Computed values

Compound; Space group; Case; experiment; Method; Calculated band gap [eV]
Ce4C2I2Br3; C2/m; -; -; HSE06 hybrid DFT; 0.00
monoclinic Cd₂K₂STe₂; C2/m; -; -; HSE06 hybrid DFT; 2.38
LiInO2; I-42d; -; LiInO2 (I41/amd): optical gap = 4.0 eV (from a Tauc plot, at an unstated temperature, by diffuse reflectance, on a powder); r²SCAN+D3(BJ); 2.12
rhombohedral GaFeLa₂O₆; R32; -; -; HSE06 hybrid DFT; 3.98
tetragonal InPd₂La₂; P4/mbm; -; -; r2SCAN meta-GGA; 0.00
orthorhombic La₂O₅C; Ama2; -; -; HSE06 hybrid DFT; 5.49
rhombohedral Sc₂Te₃; R3̄c; -; -; HSE06 hybrid DFT; 0.99
Cs4CaSn3Br12; Im-3m; -; -; r²SCAN+rVV10; 1.60
monoclinic BeCaB₂O₅; P2₁/c; -; -; GW (G₀W₀@r²SCAN); 9.14
trigonal ZnCd₅S₆; P3m1; -; -; B3LYP+SOC; 2.42
cubic Ti₄CdCu₃O₁₂; Im3̄; -; -; HSE06+D3; 3.27
rhombohedral IrFe₅Si₂; R3m; -; -; r2SCAN meta-GGA; 0.00
monoclinic ordered Ga₀.₇₅In₀.₂₅As₀.₈₇₅Sb₀.₁₂₅; Cm; -; -; evGW0@r²SCAN; 0.87
monoclinic NpPO₄F; P2₁/c; -; -; HSE06 hybrid DFT; 3.65
tetragonal Ag₂SeO₄; I4̄2m; -; -; HSE06 hybrid DFT; 1.75
HfZn3Ga3; R-3m; -; -; r2SCAN meta-GGA; 0.00
monoclinic ordered PbSn₂S₁.₅Se₁.₅; P2/m; -; -; HSEsol; 0.00
SrMo2O7; P21/c; -; -; DD-r²SCANH with spin-orbit coupling; 6.47
monoclinic ordered Cd₀.₆Hg₀.₄S₀.₄Te₀.₆; Cm; -; -; r2SCAN meta-GGA; 0.16
rhombohedral ordered Mg₀.₂₅Zn₀.₇₅S₀.₅Se₀.₅; R3m; +1% uniaxial strain along [0001]; -; DFT (PBEsol); 1.37
orthorhombic Ga₁₀NiLa₃; Pmmm; -; -; r2SCAN meta-GGA; 0.00
monoclinic BaSi₇N₁₀; Pc; -; -; HSE06 hybrid DFT; 5.27
hexagonal AlFe₃; P6₃/mmc; -; AlFe3 (Fm-3m): band gap = 0 eV (metallic, no gap); PBEsol+DMFT; 0.00
monoclinic Cd₃Sr₂BaO₆; C2; -; -; B3LYP; 3.20